DFT results

Q: What does PW91 give for NbCu (space group P6_3/mmc, No. 194)?
A: The volume per atom is 16.6 Å³ per atom.

Task: estimate the PBEsol result for cubic rubidium hexafluorogermanate (remark: without LO-TO splitting).
Answer: highest-frequency Γ mode without LO–TO splitting 576 cm⁻¹

Task: estimate the HSE06 result for Sn3Ir2Te3 (space group R-3).
Answer: computed band gap 0.60 eV

Task: estimate the r²SCAN result for YNiGe (space group Imm2, No. 44) (without spin polarization).
Answer: computed band gap 0.00 eV

Task: estimate the r²SCAN result for orthorhombic perovskite strontium molybdenum trioxide (space group Imma, No. 74).
Answer: max. atomic moment 0.80 μ_B, Js 0.00 T, unsigned degree of spin polarisation at EF 0.0 % and energy gain of the FM state over the most stable alternative spin configuration -109 meV per magnetic atom

As measured, TcO2 (P21/c) has a density of 6.9 g/cm³.
Q: What does r²SCAN give for technetium(IV) oxide (space group P2_1/c, No. 14)?
A: The volumetric mass density is 6.67 g/cm3, the energy above the lowest-energy combination of other phases is -233 meV per atom and the cohesive energy is 5.65 eV/atom.

Q: What does MACE-MPA-0 (machine-learned potential) give for CaGaSiH (space group P3m1) (-3% biaxial strain in the (0001) plane)?
A: The lowest zone-center optical phonon frequency (negative if imaginary) is 149.3 cm⁻¹.

Q: What does r²SCAN give for BaCo2GeAs (space group I4mm)?
A: The max. atomic moment is 1.02 μ_B, the Js is 0.00 T, the unsigned degree of spin polarisation at EF is 0.0 % and the energy gain of the FM state over the most stable alternative spin configuration is -29.8 meV per magnetic atom.

Experimentally, AgI (P6mm) has a volume of 34.45 Å³/atom (diffraction).
Task: estimate the r²SCAN result for silver monoiodide (space group Cmcm, No. 63).
Answer: volume per atom 30.0 Å³ per atom

Q: What does LDA give for AgNi2Al (space group F-43m) (at 12 GPa)?
A: The density of states within about 0.2 eV of the Fermi energy is 0.519 states/eV per atom and the average Fermi velocity is 6.093 10⁵ m/s.

Q: What does LDA give for NaSn3 (space group Pm-3m, No. 221) (uniaxially strained by +2.4% along [001]) (remark: doubtful)?
A: The average Fermi velocity is 7.252 10⁵ m/s and the strain energy per atom is 1.440 meV per atom.

Q: What does r2SCAN+D4 give for SiPH6I (space group R3m, No. 160)?
A: The volumetric mass density is 1.93 g/cm3.